Calculated properties

When NaFeCl4 [P212121] is calculated with r2SCAN+U+rVV10, the bulk modulus is 16 GPa. When CdSe [Fm-3m] (-1.5% uniaxial strain along [001]) is calculated with r2SCAN meta-GGA, the volume is 22.9 Å³/atom. In the lab, unstrained CdSe (P63mc) shows a volume of 28.05 Å³/atom (diffraction). When CsTbCdTe₃ [Cmcm] (at 300 K) is calculated with r2SCAN+rVV10, the lattice thermal conductivity (a) is 1.6 W/(m K), the lattice thermal conductivity (b) is 0.45 W/(m K) and the lattice thermal conductivity (c) is 1.1 W/(m K). We ran r2SCAN meta-GGA on Y₂Cu₄Zn₅ [Immm] and found that its mean Bader basin volume (Y) is 15.7 Å³, its mean Bader basin volume (Cu) is 15.9 Å³ and its mean Bader basin volume (Zn) is 16.9 Å³. When La2ZnGe3 [Fmmm] is calculated with r2SCAN meta-GGA, the reflectance (450 nm) is 42 %, the reflectance (550 nm) is 47 %, the reflectance (633 nm) is 50 % and the reflectance (650 nm) is 52 %. When the SrSn₀.₂₅Ti₀.₇₅O₃/La₀.₅Bi₀.₅Ga₀.₇₅Sc₀.₂₅O₃ interface, pseudomorphic on NdGaO₃(001) is calculated with a dielectric-dependent hybrid+SOC, the hole barrier from the first layer into the second is -0.904 eV, the calculated first layer's gap is 3.898 eV and the calculated second layer's gap is 3.860 eV. When Li4Ca(BO3)2 [Pnnm] (at 300 K) is calculated with r2SCAN meta-GGA, the lattice thermal conductivity within one 100 nm grain (a) is 2.8 W/(m K), the lattice thermal conductivity within one 100 nm grain (b) is 2.6 W/(m K) and the lattice thermal conductivity within one 100 nm grain (c) is 3.7 W/(m K). We ran HSE06+SOC on La₂Ti₂O₅Se₂ [C2/m] and found that its undoped conductivity over relaxation time (900 K) is 0.00063 ×10¹⁸ per Ω m s. We ran r2SCAN+rVV10 on TlCaTeBr [R3m] and found that its volume is 34.3 Å³/atom. We ran r2SCAN+rVV10 on a MoP(0001) [P-6m2]/Hf(0001) [P6₃/mmc] stack and found that its work of separation is 5.92 J/m², its shortest distance across is 2.63 Å and its contact potential is 1.32 eV. We ran r2SCAN meta-GGA on Cs₂HgB₉Se₉ [P-1] and found that its distance to the next valence band is 0.11 eV. We ran r2SCAN+rVV10 on P42/mnm TiO2(110) on P-1 In4Sn3O12(01-1) and found that its work of separation is 1.28 J/m², its shortest distance across is 1.88 Å and its interface dipole is 0.07 eV. We ran r2SCAN+U+rVV10 on Mn3F8 [Cc] and found that its calculated band gap is 1.51 eV. We ran r2SCAN meta-GGA on Ba3Ho4O9 [R32] and found that its elastic constant (C11) is 199 GPa, its elastic constant (C12) is 88.2 GPa, its elastic constant (C13) is 60.0 GPa, its elastic constant (C33) is 221 GPa, its elastic constant (C44) is 42.5 GPa and its elastic constant (C14) is -5.1 GPa. When UAu2In [Fm-3m] is calculated with r2SCAN meta-GGA, the calculated band gap with spin-orbit coupling is 0.00 eV. When it is measured, the band gap is 0 eV (MnCu2Al type, a metal, no gap). When fluorine-site chlorine in HfVF₆ [Fm-3m] (16.7% Cl) is calculated with r2SCAN meta-GGA (remark: doubtful), the calculated widest gap near the Fermi level is 3.392 eV. We ran OFR2 on BaSrCaRuO₆ [F-43m] (remark: not the ground state) and found that its volume is 14.0 Å³/atom. When Cu₃Fe₂(SeO₃)₆ [P2₁/c] is calculated with r2SCAN+U, the mean Bader charge (Cu) is 1.28 e, the mean Bader charge (Fe) is 1.98 e, the mean Bader charge (Se) is 2.10 e and the mean Bader charge (O) is -1.13 e. We ran DFT (PBEsol) on Co₂Ni₂GeTi [P4mm] and found that its formation energy is -0.15 eV/atom. We ran r2SCAN meta-GGA on Zr2Ir2Ga [Immm] and found that its reflectance (450 nm) is 43 %, its reflectance (550 nm) is 39 %, its reflectance (633 nm) is 49 % and its reflectance (650 nm) is 52 %. We ran r2SCAN meta-GGA on KCuPu₂S₄ [Cmcm] and found that its energy above hull is 0.0 meV/atom, its cohesive energy is 4.64 eV/atom, its density is 6.23 g/cm³ and its formation energy with spin-orbit coupling is -1.737 eV/atom. When TiPSe [Immm] is calculated with HSE06 hybrid DFT, the calculated band gap is 0.00 eV. We ran r2SCAN meta-GGA on RhHf₂N₂ [I4/mmm] and found that its mean interband ε2 from 800 to 2500 nm is 4.5. When Sr2CoOsO6 [P-1] is calculated with r2SCAN+U, the sizes of spin moments (with spin-orbit coupling, Co) is 2.61 μB and the sizes of spin moments (with spin-orbit coupling, Os) is 0.79 μB.